Calculated properties

| Formula | Space group | System | measured | Method | Remark | Result |
|---|---|---|---|---|---|---|
| MoPt2Pd2 intermetallic | C2/m | - | - | DFT (PBEsol) | - | volume per atom 15 Å3/atom |
| C14H18BrNOS | P21 | - | - | r2SCAN+rVV10 | - | Pugh's ratio B/G 2.26; speed of sound (longitudinal) 3.39 km/s; transverse speed of sound 1.79 km/s; mean sound speed 2.00 km/s; T_D 277 K; lower limit of lattice thermal conductivity 0.84 W/m·K |
| WIrPt intermetallic | Imm2 | - | - | r2SCAN meta-GGA | - | modulus of rigidity (G) 170 GPa; Young's modulus E 436 GPa |
| InAlSn intermetallic | F-43m | - | - | r2SCAN meta-GGA | - | small-sphere absorption in water over the 400–700 nm range 12 μm²/μm³; small-sphere absorption in water over the 700–1350 nm range 1.5 μm²/μm³ |
| Mg2IrAg2 intermetallic | I4/mmm | - | - | PBEsol + spin-orbit coupling | - | temperature coefficient of resistivity at 300 K 0.35 % per K; electrical resistivity at 77 K 1.6 micro-ohm cm; lowest 8 nm nanowire resistivity among the three axes at 300 K 23 micro-ohm cm; current-weighted electron mean free path at 300 K 18 nm; Drude scattering time τ at 300 K 19 fs; Wiedemann–Franz electronic thermal conductivity at 300 K 93 W/m·K |
| AlSiP | P3m1 | - | - | r2SCAN meta-GGA | - | longitudinal piezoelectric e constant maximised over direction 0.04 C/m²; longitudinal piezoelectric d constant maximised over direction 0.3 pC/N; maximum shear piezoelectric response d_shear 0.4 pC/N; hydrostatic piezoelectric strain coefficient (magnitude) 0.0 pC/N; effective g_33 along the optimum direction 2.9 mV m/N; (k_t²)_max 0.0 % |
| LaYP2 (lanthanum yttrium phosphide) | P4/mmm | - | - | DFT (PBEsol) | - | volume per atom 24 Å3/atom |
| barylite-1O (BaBe2Si2O7) | - | p-type conduction | - | r2SCAN + spin-orbit coupling | The holes are so heavy that they may hop rather than move in bands, which the calculation assumes | 300 K Seebeck coefficient when doped to 1e+18 carriers per cubic centimeter 758 μV K⁻¹; 300 K Seebeck coefficient when doped to 1e+19 carriers per cubic centimeter 560 μV K⁻¹; 300 K Seebeck coefficient when doped to 1e+20 carriers per cubic centimeter 362 μV K⁻¹; 300 K Seebeck coefficient when doped to 1e+21 carriers per cubic centimeter 169 μV K⁻¹ |
| Ba2MnTaO6 (barium manganese tantalum oxide) | I4/mmm | - | - | r2SCAN+U | without LO-TO splitting | highest-frequency Γ mode without LO–TO splitting 802 1/cm |
| Ba2ScTaSe6 | Fm-3m | - | - | r2SCAN+rVV10 | - | volume per atom 27 Å3/atom |
| LuMoO4Cl | P-1 | - | - | GW (G₀W₀@r2SCAN) | - | calculated smallest direct gap 5.77 eV; spectral weight of the quasiparticle peak at the VBM 0.78; CBM quasiparticle weight Z 0.79; calculated band gap with SOC 5.63 eV; calculated direct band gap with SOC 5.76 eV |
| monoclinic Al2O3(100) covered by Si(110) | - | - | - | r2SCAN+rVV10 | - | work of interfacial separation 0.35 J m⁻²; shortest nearest-neighbour distance across the interface 1.78 angstrom; dipole-induced potential shift at the interface 1.26 eV |
| Au4Cd3Zn intermetallic | Cmmm | - | - | r2SCAN meta-GGA | - | heat of formation -0.2 eV atom⁻¹ |
| Mg2ScSbO6 | R3 | - | - | a hybrid's calculation of manganese's light (HSE06 ΔSCF on r2SCAN+U's structure, scaled to measurement) | - | Mn²⁺ photoluminescence (PL) energy 1.774 eV |
| Mo2BC (molybdenum boron carbide) | Cmcm | - | band gap 0 eV (a metal, no gap) | r2SCAN meta-GGA | - | calculated band gap 0.0 eV |
| BiMgVO5 (bismuth magnesium vanadium oxide) | P21/c | - | - | r2SCAN meta-GGA | - | m_h* (3° from c) 3.0 m₀; m_h* (∥ b) 3.8 m₀; effective mass of holes at 3° to the bc-plane normal 15 m₀ |
| InS2 (indium sulfide) | P-3m1 | - | - | HISS | - | calculated band gap 0.0 eV |
| antiperovskite Sc3InN | Pm-3m | dilute Al solute | - | r2SCAN meta-GGA | it replaces In; with a chemical potential of -1.95 eV for the replaced atom | enthalpy of solution from the pure element -1.59 eV |
| DyFe2B2 (dysprosium iron boride) | I4/mmm | - | - | r2SCAN meta-GGA | - | unscreened Drude plasma frequency ħω_p 3.60 eV; minimum principal-axis bare plasma energy ħω_p,min 3.35 eV; lowest plasmon energy ħω_pl 15.58 eV; solar energy absorption of an opaque layer 47 %; VLT (10 nm film) 25 %; spectral width of the hyperbolic regime 0.00 eV |
| Cd2SnSiAs4 | I-42m | - | - | MACE-MPA-0 (machine-learned potential) | - | lowest q = 0 optical phonon frequency ν_opt (minus sign if imaginary) 43.67 1/cm |
| Mn2Pd8Ga intermetallic | Immm | - | - | r2SCAN meta-GGA | - | Ga NQCC (absolute value) 5.57 MHz; highest Ga NQR frequency 2.88 MHz |
| C2H8Cl2MnN4O2 | Iba2 | - | - | r2SCAN+rVV10 | - | F_vib including zero-point energy at 50 K 192 meV per atom; F_vib including zero-point energy at 100 K 190 meV per atom; F_vib including zero-point energy at 200 K 182 meV per atom; F_vib including zero-point energy at 298 K 169 meV per atom; F_vib including zero-point energy at 600 K 104 meV per atom; F_vib including zero-point energy at 1000 K -22 meV per atom |
| Cu2AlSe3 (copper aluminum selenide) | Imm2 | face: (1 0 0) | - | r2SCAN+rVV10 | - | area-averaged γ of the equilibrium crystal shape (ECS) 0.60 J m⁻²; fractional area of the dominant set of symmetry-equivalent faces on the Wulff polyhedron 22 %; equilibrium morphology flatness 1.016; elongation of the equilibrium crystal habit 1.19; ECS sphericity 0.94; formation energy at a particle size of 5 nm -0.456 eV atom⁻¹ |
| rhombohedral GeSe | R3m | - | - | r2SCAN+rVV10 | - | net spin moment 0.0 μB per atom |